DFT results

formula	symmetry	case	functional	volume [Å³ per atom]	lab value
Ag2CdPbS2Se2	Fmm2	-	r2SCAN+SOC	27	-
I3Mo	C2/m	-	BEEF-vdW	40	-
BrCl2F4IK4	Amm2	-	r2SCAN	24	-
chalcopyrite AgGaSe2	-	at 2 GPa	WC	24	AgGaSe2 (I-42d) at ambient pressure: volume = 24.26 Å³/atom (diffraction)
CS2	Cmce	-	HSE06+D3	29	-
C4TaTi2V3	P-3m1	at 16 GPa	HSE06	11	-
NiSiSn2Sr	I4mm	-	r2SCAN	22	-
La2IrAuGa	P21/m	-	r2SCAN	24	-
F4O2Os	P61	(0001) plane strained biaxially by +1%	rVV10	14	-
In5Ru6Sn	Cmmm	(001) plane strained biaxially by +2%	MACE-MPA-0 (machine-learned potential)	17	-
C2H7N3S2	P-1	at 2 GPa	r2SCAN+D3(BJ)	9	-
Bi2Cu4S5	R-3m	-	r2SCAN	19	-